First-principles data

r²SCAN+rVV10 predicts that Br<sub>3</sub>I<sub>3</sub>Zr<sub>2</sub> in P-62m has a theoretical energy band gap of 0.3 eV.

r²SCAN+U predicts that Co<sub>2</sub>K<sub>4</sub>Na<sub>2</sub>O<sub>5</sub> in P4<sub>2</sub>/mnm has a heat of formation of -1.3 eV per atom.

r²SCAN+rVV10 gives AgNbRb<sub>2</sub>Se<sub>4</sub> in Fddd an RMS atomic displacement (Rb, a axis, 298 K) of 0.198 Å, a root-mean-square displacement of rubidium atoms along b at 298 K of 0.187 Å, a root-mean-square displacement of rubidium along the c axis at 298 K of 0.161 Å, an RMS atomic displacement (Ag, a axis, 298 K) of 0.112 Å, a root-mean-square displacement of silver atoms along b at 298 K of 0.183 Å and a root-mean-square displacement of silver along the c axis at 298 K of 0.214 Å.

HISS gives CsI<sub>4</sub>KPd in Pmmm a theoretical energy band gap of 2.3 eV.

r²SCAN+DMFT at 600 K with J = 1 eV and a fixed double counting predicts that GeMn<sub>2</sub>Nb<sub>3</sub> in I4<sub>1</sub>/amd (j: 1.0, double counting: fixed, bands: r2scan, kelvin: 600) has a smaller of the magnetic-ion shares of the valence and conduction band edge states in DMFT, taken as 0 when no gap exists or a wide band sets it of 0.00 %.

As measured, VO(SO4) (P4/n) has a volume of 11.48 Å³/atom (diffraction). r²SCAN+U predicts that alpha-oxovanadium(IV) sulfate has an atomic volume of 11 Å^3/atom.

r²SCAN gives AlPd<sub>5</sub>Ta in P4/mmm an elastic shear modulus of 75.2 GPa, a Young's modulus E of 199 GPa, a ν of 0.32, a mass density of 11.3 g/cm^3, a bulk modulus of 183 GPa and an elastic anisotropy (universal index) of 0.23.

r²SCAN predicts that AgAu<sub>2</sub>Ga<sub>2</sub>Y in P-3m1 has an interband part of Im ε(ω) at a photon energy of 3 eV of 9.0 and an interband part of Im ε(ω) at a photon energy of 5 eV of 6.8.

the RPA on the spins' coupling (on r²SCAN+U's orbitals) gives serrabrancaite (MnPO<sub>4</sub>·H<sub>2</sub>O) an E<sub>AFM</sub> − E<sub>FM</sub> (RPA) of -14 meV per magnetic atom and an exchange coupling J through a single anion (RPA) of -7.0 meV.

r²SCAN+rVV10 gives Pm-3m YbIn(100) on Fm-3m ZrN(100) a work per unit area to separate the interface into two free surfaces of 1.43 J m⁻², a shortest interatomic distance across the interface of 2.61 Å and a junction contact potential of 1.96 eV.

r²SCAN predicts that O<sub>6</sub>Pd<sub>2</sub>Ti in P-31m (remark: doubtful) has an average high-frequency dielectric constant of 12.47 and a n<sub>avg</sub> (long-wavelength limit, mean over directions) of 3.531.

HSE06 predicts that the N–Al complex (N<sub>O</sub>–Al<sub>Sc</sub>) in cubic scandium sesquioxide (remark: the host may rearrange around Al_Sc–N_O(+3)) has a total spin moment for q = +3 of 2 μ_B.

r²SCAN + spin-orbit coupling gives MgO<sub>6</sub>VY<sub>2</sub> in R-3 a μ₀M_spin of 0.11 T.

r²SCAN gives Cu5Au in Cm a heat of formation of 0.0 eV per atom.

r²SCAN predicts that AgBaGaZn<sub>2</sub> in Imm2 (pressure: 3 GPa) has an atomic volume of 21 Å^3/atom.

HSE06 predicts that As<sub>3</sub>Co<sub>4</sub>Sb in Pm has a theoretical energy band gap of 0.0 eV.

r²SCAN predicts that titanium monoaluminide (TiAl) in Pmma has a color coordinate L* of 77, a CIELAB a* of 0.00, a colour coordinate b* of 1 and a metric chroma C*<sub>ab</sub> of 1.

HISS predicts that a (110) slab of AgAl in P4/mmm (t<sub>film</sub> = 10.1 Å) has a theoretical energy band gap of 0.0 eV.

r²SCAN gives NSc<sub>3</sub> in R3m an atomic volume of 18 Å^3/atom.

r²SCAN predicts that CeNa<sub>3</sub>Se<sub>6</sub>V<sub>2</sub> in C2/m has an E<sub>F</sub>-referenced center of mass of the occupied Se 4p partial DOS of -2.64 eV.

SOGGA11 gives a neutral Te-site vacancy (V<sub>Te</sub>) (site 1 of 2) in Bi<sub>3</sub>SbTe<sub>4</sub>Y<sub>8</sub> in R-3m (32-atom simulation cell, with respect to the elemental phases) (remark: doubtful: it includes the strain energy of another functional's geometry) an E<sub>f</sub> of 3.9 eV.

LDA+U predicts that rhodochrosite (manganous carbonate) in R-3c has a magnetic moment of 0.0 μB per atom.

PET-OMat-S (machine-learned potential) gives MnP<sub>2</sub>W in P6<sub>3</sub>/mmc a heat of formation of -0.5 eV per atom.

r²SCAN gives BaF<sub>6</sub>HgZn in P312 an EFG V<sub>zz</sub> (Ba) of -3.31 ×10²¹ V/m², an asymmetry parameter of the electric field gradient at Ba of 0.00, a Ba quadrupolar coupling magnitude of 18.9 MHz, a highest NQR transition frequency for Ba of 9.45 MHz, an EFG V<sub>zz</sub> (Zn) of 0.195 ×10²¹ V/m² and an asymmetry parameter of the electric field gradient at Zn of 0.00.

r²SCAN predicts that Ir<sub>2</sub>Ni in Cm has an average Bader volume of Ni of 10.1 Å^3 and an average Bader volume of Ir of 14.9 Å^3.

PBEsol+DMFT at 600 K with a fixed double counting, paramagnetic gives LiY2CoC2 in P42/mnm (double counting: fixed, bands: pbesol, kelvin: 600) a gap in the paramagnetic DMFT spectral function of 0.0 eV, a correlation-induced mass enhancement calculated with DMFT of 2.09, a Sommerfeld coefficient γ per formula unit from DMFT of 28.1 mJ/(mol K²), a maximum single-axis long-lived local moment of the paramagnetic phase from DMFT of 0.99 μ_B and a largest instantaneous local magnetic moment along one axis from DMFT of 1.66 μ_B.

r²SCAN gives YAlO2S in P4mm a lowest optical phonon frequency at Γ (imaginary shown as negative) of 208.4 cm-1, a Tr(κ<sub>L</sub>)/3 at 300 K of 24.88 W/m-K, a phonon thermal conductivity κ<sub>ph</sub> in the plane normal to c at 300 K of 27.55 W/m-K, a lattice thermal conductivity κ<sub>L</sub> along c at 300 K of 19.56 W/m-K and an isotopically pure lattice thermal conductivity κ<sub>pure</sub> at 300 K, averaged over x, y and z of 25.05 W/m-K.

r²SCAN+rVV10 predicts that layered lithium trititanate has a magnetic moment of 0.0 μB per atom.

r²SCAN predicts that a (310) slab of tripotassium sodium diselenate (K<sub>3</sub>Na(SeO<sub>4</sub>)<sub>2</sub>) in C2/c (alternate slab termination) (remark: may be polar) has a surface energy σ of 0.7 J m⁻².

PBEsol gives As<sub>3</sub>SSc<sub>4</sub> in Cmmm (+2% isotropic strain within the (001) plane) an atomic volume of 20 Å^3/atom.

PBEsol gives CFeMoSi<sub>2</sub>Y<sub>2</sub> in Cm a density of states within about 0.2 eV of the Fermi energy of 0.653 states/eV per atom.

HSE12s gives CoPt<sub>3</sub> in C2/m a lowest optical phonon frequency at Γ (imaginary shown as negative) of 85.62 cm-1.